Computed values

Formula	Space group	System	experiment	Method	Result
GaGe2P	I-42d, #122	-	-	PBEsol	lowest optical phonon at the zone centre (negative if imaginary) 71.95 cm⁻¹; mean lattice thermal conductivity at 300 K 23.17 W/(m K); lattice thermal conductivity across the c axis at 300 K 24.06 W/(m K); lattice thermal conductivity along the c axis at 300 K 21.38 W/(m K); mean lattice thermal conductivity at 300 K with a single isotope of each element 24.60 W/(m K)
W2SnP	P4mm, #99	-	-	SOGGA11	lowest optical phonon at the zone centre (negative if imaginary) 98.67 cm⁻¹
Sr2PdPtGe6	Amm2	-	-	PBEsol	lowest optical phonon at the zone centre (negative if imaginary) 79.83 cm⁻¹
LiHfCoGe	F-43m	-	-	r2SCAN	lowest optical phonon at the zone centre (negative if imaginary) 186.9 cm⁻¹
Cd2Ag3	Immm, #71	-	-	PBEsol	lowest optical phonon at the zone centre (negative if imaginary) 58.54 cm⁻¹
SiSn	P6_3mc, #186	-	-	MACE-MPA-0 (machine-learned potential)	lowest optical phonon at the zone centre (negative if imaginary) 26.54 cm⁻¹
V5Si	Cmmm, #65	-	-	PBEsol	lowest optical phonon at the zone centre (negative if imaginary) 136.8 cm⁻¹
MgZnSi2Sb3P	P1, #1	+1.6% strain along [001], no Poisson relaxation	-	PET-MAD-S 1.6+D3(BJ) (machine-learned potential)	lowest optical phonon at the zone centre (negative if imaginary) 61.77 cm⁻¹
zinc selenide	P4_2/mnm, #136	-	ZnSe (F-43m): electronic permittivity 5.9; ZnSe (cubic, F-43m): refractive index 2.6 (single crystal, at 633 nm)	r2SCAN+D3(BJ)-ATM	lowest optical phonon at the zone centre (negative if imaginary) 14.64 cm⁻¹; mean electronic relative permittivity 6.021; long-wavelength refractive index (mean over directions) 2.454; birefringence (extraordinary less ordinary index) 0.009
NaK2Cl3	I4/mmm, #139	-	-	r2SCAN	lowest optical phonon at the zone centre (negative if imaginary) 48.12 cm⁻¹; mean electronic relative permittivity 2.295; long-wavelength refractive index (mean over directions) 1.515; birefringence (extraordinary less ordinary index) -0.002
HfTa2N	P4/nmm, #129	-	-	PBEsol	lowest optical phonon at the zone centre (negative if imaginary) 71.67 cm⁻¹
CeFeGe3	I4mm, #107	-	-	CHGNet 0.3.0 (machine-learned potential)	lowest optical phonon at the zone centre (negative if imaginary) 37.79 cm⁻¹
LaScPt2Ge2	P-3m1	-	-	HSE06	lowest optical phonon at the zone centre (negative if imaginary) 55.77 cm⁻¹
MgPbSn4Se6	P2/m, #10	applied [001]–[010] shear of +2.4%	-	PBEsol	lowest optical phonon at the zone centre (negative if imaginary) 20.59 cm⁻¹
GaNbO4	Cmmm	-	-	PET-OMat-S (machine-learned potential)	lowest optical phonon at the zone centre (negative if imaginary) -100.9 cm⁻¹
CdHgZn2Se4	Cm, #8	[100] axis strained uniaxially by +2%	-	r2SCAN	lowest optical phonon at the zone centre (negative if imaginary) 23.81 cm⁻¹
LiTlHfF6	P312, #149	-	-	PET-OMat-S (machine-learned potential)	lowest optical phonon at the zone centre (negative if imaginary) 42.14 cm⁻¹
MgPb2SSe2	Cmc2_1, #36	-	-	PBEsol	lowest optical phonon at the zone centre (negative if imaginary) 33.31 cm⁻¹
V3S2Se4	P-3m1, #164	-	-	rVV10	lowest optical phonon at the zone centre (negative if imaginary) 22.93 cm⁻¹
FrScSe2	R-3m, #166	-	-	r2SCAN+D3(BJ)-ATM	lowest optical phonon at the zone centre (negative if imaginary) 52.60 cm⁻¹; mean electronic relative permittivity 6.115; long-wavelength refractive index (mean over directions) 2.473; birefringence (extraordinary less ordinary index) -0.214
Be5STe4	R3m, #160	(10-10)-plane biaxial strain: +2%, cell clamped out of plane	-	r2SCAN	lowest optical phonon at the zone centre (negative if imaginary) 48.42 cm⁻¹
BaAl2SiSe6	P1, #1	+1.2% (010) biaxial strain	-	MACE-MPA-0 (machine-learned potential)	lowest optical phonon at the zone centre (negative if imaginary) 37.16 cm⁻¹
InYO2	R-3m, #166	-	-	LDA	lowest optical phonon at the zone centre (negative if imaginary) 48.36 cm⁻¹
ZrNbNiSi3	Amm2, #38	-	-	PBEsol	lowest optical phonon at the zone centre (negative if imaginary) 127.6 cm⁻¹
VGe	P2_13, #198	fixed RuGe cell	-	r2SCAN	lowest optical phonon at the zone centre (negative if imaginary) 121.1 cm⁻¹
In5As4Sb	I-4m2, #119	[001] axis strained uniaxially by +2.4%	-	r2SCAN	lowest optical phonon at the zone centre (negative if imaginary) 37.77 cm⁻¹
Sn2Si3Ge5	R3m, #160	-	-	PBEsol	lowest optical phonon at the zone centre (negative if imaginary) 36.68 cm⁻¹; mean lattice thermal conductivity at 300 K 21.97 W/(m K); lattice thermal conductivity across the c axis at 300 K 26.31 W/(m K); lattice thermal conductivity along the c axis at 300 K 13.27 W/(m K); mean lattice thermal conductivity at 300 K with a single isotope of each element 24.86 W/(m K)
zinc metatitanate	Cmc2_1, #36	[010] axis strained uniaxially by +1.5%	-	r2SCAN	lowest optical phonon at the zone centre (negative if imaginary) 31.78 cm⁻¹; mean electronic relative permittivity 5.488; long-wavelength refractive index (mean over directions) 2.343
IrSbS	Pca2_1, #29	-	-	r2SCAN	lowest optical phonon at the zone centre (negative if imaginary) 109.5 cm⁻¹; mean lattice thermal conductivity at 300 K 21.44 W/(m K); mean lattice thermal conductivity at 300 K with a single isotope of each element 21.79 W/(m K)
Os3As2	P-3m1, #164	applied [0001]–[11-20] shear of +1.5%	-	PBEsol	lowest optical phonon at the zone centre (negative if imaginary) 89.74 cm⁻¹
Si3Se4	Pbam	-	-	PBEsol	lowest optical phonon at the zone centre (negative if imaginary) -30.46 cm⁻¹
InGaAlP3	P3m1	+1% biaxial strain in the (0001) plane	-	r2SCAN	lowest optical phonon at the zone centre (negative if imaginary) 59.19 cm⁻¹; mean lattice thermal conductivity at 300 K 35.34 W/(m K); lattice thermal conductivity across the c axis at 300 K 40.67 W/(m K); lattice thermal conductivity along the c axis at 300 K 24.67 W/(m K); mean lattice thermal conductivity at 300 K with a single isotope of each element 35.91 W/(m K)